Formula	Space group	System	Method	Remark	Result	measured
rutile SnO2	P42/mnm	-0.75% biaxial strain in the (100) plane	GGA-PBEsol	-	lowest Γ-point phonon frequency excluding acoustic modes (imaginary reported as negative) 99.24 cm⁻¹; average lattice thermal conductivity at room temperature 38.64 W/mK; phonon thermal conductivity perpendicular to the c-axis at room temperature 32.18 W/mK; phonon thermal conductivity along the c-axis at room temperature 51.56 W/mK; isotropic average of the lattice thermal conductivity tensor at room temperature in the absence of isotopic disorder 40.75 W/mK	unstrained SnO2 (P42/mnm): thermal conductivity = 0.29 W/(cm K), thermal conductivity = 98 W/(m K) (along c, 300 K); unstrained SnO2 (rutile, P42/mnm): thermal conductivity = 55 W/(m K) (in the basal plane)
MgAg2SnSe4	I-42m	-	PET-OMat-S (machine-learned potential)	-	lowest Γ-point phonon frequency excluding acoustic modes (imaginary reported as negative) 28.06 cm⁻¹	-
FeAlO4	P21/c	-	r²SCAN	not the ground state	lowest Γ-point phonon frequency excluding acoustic modes (imaginary reported as negative) 147.9 cm⁻¹	-
TiRhPtIn	#119	-	PET-OMat-S (machine-learned potential)	-	lowest Γ-point phonon frequency excluding acoustic modes (imaginary reported as negative) 110.5 cm⁻¹	-